Simulation summary

MACE-MPA-0 (machine-learned potential) gives CsNbCl3 (P63/mmc, hexagonal) (remark: doubtful: it relaxed to a cell whose proportions differ from the given one's by over 8%) a bulk modulus B of 15 GPa.
HSE06+SOC gives ZnInAsSe (R3m, rhombohedral) a Seebeck coefficient S of the undoped material at 600 K of -473 μV/K and a Seebeck coefficient S of the undoped material at 900 K of -337 μV/K.
OFR2 predicts that MgCu5 (P-62m, hexagonal) has a N(E) within ~0.2 eV of EF of 0.296 states/eV per atom.
HSE06 gives NiCu2In4 (R-3m, rhombohedral) (+3% (0001) biaxial strain) a calculated band gap Eg of 0.00 eV.
r2SCAN predicts that CaMgSn (Pnma, orthorhombic) has an RMS atomic displacement (Sn, a axis, 298 K) of 0.097 Å, an rms displacement u_rms of Sn along [010] at T = 298 K of 0.088 Å and a u_rms of Sn along c at 298 K of 0.097 Å.
r2SCAN predicts that Cu2GaAlSe4 (I-42m) has a lowest ω_opt(Γ) (< 0 if imaginary) of 70.14 cm⁻¹.
r2SCAN gives NbPS (Immm, orthorhombic) a n(Nb 4d) per atom summed over filled states of 4.1, a n(P 3p) per atom summed over filled states of 3.5, an occupied P 3p band centre relative to EF of -4.74 eV, a n(S 3p) per atom summed over filled states of 4.5 and an occupied S 3p band centre relative to EF of -4.36 eV.
r2SCAN predicts that Nb3CN (Fddd) has a V/N of 12.8 Å³ per atom.
PBEsol gives wurtzite InSb (P63mc, hexagonal) ([1-100], [0001] shear strain component = +1.8%) (remark: without LO-TO splitting) a highest phonon wavenumber at q = 0 (without LO–TO splitting) of 175 cm⁻¹. Experiment gives unstrained InSb (zinc blende, F-43m) a highest zone-centre phonon of 180 cm⁻¹ (Raman spectroscopy).
r2SCAN predicts that AlZr4N2S (P-6m2) has a principal component of the electric field gradient at the aluminum site of -5.03 ×10²¹ V/m², an asymmetry parameter of the electric field gradient at Al of 0.00, a magnitude of e²qQ/h at the Al site of 17.8 MHz, a frequency of the uppermost Al NQR line of 5.35 MHz, a principal component of the electric field gradient at the nitrogen site of 0.08 ×10²¹ V/m² and an asymmetry parameter of the electric field gradient at N of 0.00.
r2SCAN+rVV10 predicts that Na2OsBr6 (P21/c) has an E_f of -0.91 eV/atom.
r2SCAN gives the Ba3Sc2TaO9(10-10) surface (P-3m1, trigonal) (terminated by BaScO over 2 O and BaTaO) a WF of 2.06 eV.
r2SCAN predicts that K3Al2(AsO4)3 (Pna21, orthorhombic) has an electron DOS effective mass of 0.54 m_e, a conduction band effective density of states Nc at 300 K of 1e+19 cm^-3, an energy of the next conduction band above the lowest one of 0.29 eV, an effective hole mass for density of states calculations of 18 m_e, a Nv at 300 K of 1.9e+21 cm^-3 and an E(VB) − E(VB−1) of 0.00 eV.
SevenNet-l3i5 (machine-learned potential) predicts that TlHgF3 (Pm-3m, cubic) has a polycrystalline shear modulus in the Voigt-Reuss-Hill approximation of 9.76 GPa, a Hill Young's modulus EH of 27.80 GPa, a single-crystal elastic constant C11 of 92.88 GPa, a single-crystal elastic constant C12 of 44.99 GPa, a single-crystal elastic constant C44 of 4.81 GPa and a polycrystalline Poisson's ratio ν (Hill average) of 0.424.
r2SCAN+rVV10 predicts that amorphous HfO$_2$–Nb$_2$O$_5$–La$_2$O$_3$–SiO$_2$ (57.1 mol% HfO$_2$, 23.8 mol% Nb$_2$O$_5$, 12.2 mol% La$_2$O$_3$, 6.8 mol% SiO$_2$) (remark: a learned potential made the glass; this method failed its lab check; its conductivities tend to be low) has a kAF (T = 300 K) of 0.749 W/(m K) and a thermal diffusivity κ/(ρc) at 300 K of 0.327 mm²/s.
PBEsol predicts that InAl6Sb3As4 (C2/m) (at 2 GPa) has a V/N of 20.3 Å³ per atom.
r2SCAN predicts that Sc4Zr2Ge3C3 (C2/c) has a n(C 2p) per atom summed over filled states of 3.4 and an occupied C 2p band centre relative to EF of -2.46 eV.
r2SCAN with HSE06 band edges predicts that a Cl-for-S substitution (ClS) in BaRh2Ge4S6 (Pbca, orthorhombic) (8c site at fractional coordinates (0.0, 0.55, 0.0), growth optimized for forming this defect) has a ΔEf(q = +1) with the Fermi energy at the VBM of -0.11 eV.
GW (G0W0 from r2SCAN) gives kieserite-type NiSeO4·H2O a calculated minimum direct band gap of 5.73 eV, a calculated band gap with SOC of 5.65 eV, a quasi-particle pole strength at the valence band top of 0.70 and a renormalisation factor Z at the conduction-band minimum of 0.74.
r2SCAN+rVV10 predicts that NaAgMnTe3 (P21/m) has a n(Te 5p) per atom summed over filled states of 4.6 and an occupied Te 5p band centre relative to EF of -2.64 eV.
HSE06 predicts that HfGeSe (P4/nmm, tetragonal) has a calculated band gap Eg of 0.00 eV.
r2SCAN+rVV10 gives Rb2CuTaSe4 (Fddd, orthorhombic) a magnitude of e²qQ/h at the Cu site of 6.69 MHz, a frequency of the uppermost Cu NQR line of 3.46 MHz, a principal component of the electric field gradient at the tantalum site of -9.02 ×10²¹ V/m², an asymmetry parameter of the electric field gradient at Ta of 0.63, a magnitude of e²qQ/h at the Ta site of 691 MHz and a frequency of the uppermost Ta NQR line of 142 MHz.
r2SCAN predicts that CaLaZn10 (Pmmm, orthorhombic) has a Ca 3d projected DOS at the Fermi level (states/eV per Ca atom) of 0.46, a La 5d projected DOS at the Fermi level (states/eV per La atom) of 0.97, a La 4f projected DOS at the Fermi level (states/eV per La atom) of 0.092 and a Zn 3d projected DOS at the Fermi level (states/eV per Zn atom) of 0.007.
r2SCAN+rVV10 predicts that the Zn(0001)/Al2O3(11−20) (corundum type) interface (remark: this method failed a lab check: a work of adhesion's change between two substrates) has an interface separation energy of 0.670 J/m2, an interfacial work of adhesion (bounded above by 2γ of the metal) of 0.672 J/m2 and a contact angle (CA) of 80.6 degrees.
HSE06 predicts that CuAlSe2(110) with an AlGaAs2(112) [zincblende (110)] overlayer, lattice match 2 (remark: not checked against measurements) has a valence band offset ΔEv (positive if lower in CuAlSe2) of 0.43 eV and a conduction band offset ΔEc (positive if lower in CuAlSe2) of -0.12 eV.
r2SCAN gives MgCd3S4 (P3m1) (+3% uniaxial strain along [0001]) a lowest ω_opt(Γ) (< 0 if imaginary) of 36.01 cm⁻¹, an average high-frequency dielectric constant of 4.948 and a long-wavelength refractive index n∞ averaged over polarisation directions of 2.224.
r2SCAN+rVV10 predicts that ordered Hg0.5Zn0.5Te (I-42d, tetragonal) has a magnetization M of 0.00 μB per atom.
r2SCAN gives Ba2ScPd3As4 (P-4m2, tetragonal) a ρλ figure of merit along the worst transport axis of 167 ×10⁻¹⁶ Ω m².
r2SCAN predicts that SrRuIrGa2 (I-4m2, tetragonal) has an E_f of -0.45 eV/atom.
r2SCAN+rVV10 predicts that Cs3Y2PuTe6 (C2/m, monoclinic) has a calculated minimum direct band gap of 0.90 eV and a calculated band gap with SOC of 0.70 eV.
r2SCAN+U predicts that Zn2NiPoO6 (C2/c, monoclinic) has a calculated band gap with SOC of 0.00 eV.
r2SCAN+D3(BJ) predicts that a nanosheet of HfSeTe (Cm, monoclinic) (1L nanosheet) has a mean NN distance of 2.732 Å, a height difference Δz between the highest and lowest atoms of 3.700 Å, an a-axis length of 3.874 Å and a unit cell dimension b of 20.07 Å.